DFT results

O₇P₂V (P1̄, #2) was studied in r2SCAN+U, where its average vanadium spin moment with its induced spin polarisation included equals 1 Bohr magnetons.
Within HSE06 hybrid DFT, NaO₃TiTl (C2/c, #15) is found to have a computed min. direct gap of 4.04 eV, a bandgap calculated with spin–orbit coupling (SOC) of 3.70 eV and a computed Eg^dir (with SOC) of 3.75 eV.
Bi3AuO6 (P2/m) was studied in r2SCAN meta-GGA, where its elastic constant C46 equals -0.2 GPa.
CaN₂Si (I4̄2d, #122) was studied in r2SCAN meta-GGA, where its cell volume per atom equals 12.0 Å³/atom. Experiment gives CaN2Si (Pbca) a volume of 12.11 Å³/atom (150 K, diffraction).
monoclinic ErNbO₄ was studied in r2SCAN meta-GGA, where its mean Bader basin volume V_Bader of Er equals 12.0 Å3, its mean Bader basin volume V_Bader of Nb equals 9.5 Å3 and its mean Bader basin volume V_Bader of O equals 12.6 Å3.
The point defect V_Ca⁰ in Ca₅Sb₃ (P6₃/mcm, #193) (Wyckoff position 4d (1/3, 2/3, 0), Ca-rich conditions) was studied in r2SCAN+rVV10, where its formation enthalpy equals 1.55 eV.
Within r2SCAN+rVV10, La₂Se₄Zn (Fd3̄m, #227) is found to have a Se quadrupolar asymmetry parameter ηQ of 0.00.
Within HSE06 + spin-orbit coupling, electron carriers in As₂Be₂Mg (P3̄m1, #164) is found to have a (S²σ/τ)_max at T = 900 K subject to abs(S) ≥ 100 μV/K of 25 ×10¹⁰ W/(m K² s).
Within r2SCAN meta-GGA, Rb2PbP4O12 (I-4) is found to have a per-atom electron population of the occupied Rb(4p) states of 6.0, a VBM-referenced center of mass of the occupied Rb 4p partial DOS of -8.45 eV, a per-atom electron population of the occupied Pb(6s) states of 1.9, a VBM-referenced center of mass of the occupied Pb 6s partial DOS of -4.52 eV, a per-atom electron population of the occupied Pb(6p) states of 0.8 and a VBM-referenced center of mass of the occupied Pb 6p partial DOS of -4.01 eV.
Within r2SCAN meta-GGA, FeMn₂Pd₈ (C2/m, #12) is found to have an elastic constant C46 of 0.9 GPa.
Au3Cu3Sn2 (Pmmm) was studied in HSE06 hybrid DFT, where its N(E) within ~0.2 eV of EF equals 0.242 states/eV per atom.
Within r2SCAN meta-GGA, Mg2RhPd (P4/mmm) is found to have a reflectivity for light of wavelength 450 nm of 53 %, a reflectivity for light of wavelength 550 nm of 61 %, a reflectivity for light of wavelength 633 nm of 63 % and a reflectivity for light of wavelength 650 nm of 63 %.